Calculated properties

Compound & Symmetry & Theory & Cell volume per atom [Å3/atom] & experiment \\
\hline
TiP$_{2}$S$_{6}$ & R3, rhombohedral & r²SCAN+rVV10 & 22 & TiP2S6 (Fdd2): volume 24.13 Å³/atom (diffraction) \\
KNa3Pt2As4 & Amm2 & r²SCAN & 24 & - \\